First-principles data

1. HfSnS3 (P21/c), (120) surface: DFT-r2SCAN surface energy σ 0.26 J m⁻²
2. Ba3Hf2O7 (I4/mmm), conduction electrons: r2SCAN + SOC Seebeck coefficient S at T = 600 K and doping concentration 1e+18 cm⁻³ -648 uV/K, Seebeck coefficient S at T = 600 K and doping concentration 1e+19 cm⁻³ -451 uV/K, Seebeck coefficient S at T = 600 K and doping concentration 1e+20 cm⁻³ -264 uV/K, Seebeck coefficient S at T = 600 K and doping concentration 1e+21 cm⁻³ -102 uV/K
3. InGa3Al4Sb8 (R3m): DFT (LDA) average volume per atom 28.8 A^3/atom
4. amorphous 63SiO2-37CaO (mol%): DFT-r2SCAN (remark: a learned potential made the glass) εs 7.153
5. La2NiPt3Ge4 (P-4m2): DFT-r2SCAN N(EF) 0.58 per eV per atom
6. BiCrO3 (Pnma), (001) surface: r2SCAN+U surface energy σ 1.18 J m⁻²
7. OsSi2 (C2/m), mobile holes (h⁺): r2SCAN + SOC (remark: The undoped crystal's own electrons and holes change the coefficient by 10 μV/K or more up to 10²⁰ per cm³ at 300 K, up to 10²⁰ at 600 K and up to 10²¹ at 900 K, and the second set's often at heavier doping and lower temperature too. Those values hang on the overlap, and on giving electrons and holes the same relaxation time. HSE06 gives these bands a gap of 0.24 eV) Seebeck coefficient S at T = 300 K and doping concentration 1e+18 cm⁻³ 42 uV/K, Seebeck coefficient S at T = 300 K and doping concentration 1e+19 cm⁻³ 43 uV/K, Seebeck coefficient S at T = 300 K and doping concentration 1e+20 cm⁻³ 53 uV/K, Seebeck coefficient S at T = 300 K and doping concentration 1e+21 cm⁻³ 40 uV/K
8. Cs2Pb2S2Se (C2/m): r2SCAN+rVV10 avg. Bader charge (Cs) 0.79 e, avg. Bader charge (Pb) 0.79 e, avg. Bader charge (Se) -1.01 e, avg. Bader charge (S) -1.07 e
9. Nb3Mn5Co3Zn (P3m1), -0.75% uniaxial strain along [0001]: DFT-PBEsol net magnetization 0.09 μB per atom
10. B48Li9Na2Ti19W (P6/mmm): DFT-r2SCAN weighted surface energy γ̄ (Wulff shape) 0.62 J m⁻², Wulff area fraction of the main facet family 85 %, equilibrium morphology flatness 11.28, Wulff shape elongation 1
11. O2Si (Immm): DFT-HSE06 calculated minimum direct band gap 7.24 eV [lab value: O2Si (P42/mnm): optical gap = 8.75 eV (single crystal, 290 K, optical absorption threshold)]
12. InRh4Ti5 (P4/mmm): DFT-r2SCAN bulk modulus B 159 GPa
13. CaO3Ti (Cmcm): DFT-r2SCAN density of states effective mass for electrons 1.7 m₀, NC (300 K) 5.6e+19 cm^-3, energy offset of the second conduction band from the first 0.00 eV, effective mass of holes 1.8 m₀, density of states effective mass of holes 3.3 m₀, Nv at 300 K 1.5e+20 cm^-3
14. Ho2PbS4 (Pnma): DFT-r2SCAN average on-site harmonic force constant for lead 39 N/m, average on-site harmonic force constant for holmium 134 N/m, average on-site harmonic force constant for sulfur 99 N/m
15. Cr6Ru (P21/m): DFT-r2SCAN density 7.40 g/cc, energy above the convex hull of competing phases 22 meV per atom, crystal binding energy relative to isolated atoms 3.87 eV/atom, electronic DOS g(EF) 0.18 per eV per atom
16. Ca2MgS3 (P-3m1), at 300 K: DFT-r2SCAN lattice contribution to the thermal conductivity along a within one grain of size 100 nm 6.6 W/(m·K), κL along b in a single 100 nm grain 6.6 W/(m·K), lattice thermal conductivity along the c axis within a single 100 nm grain 7.2 W/(m·K)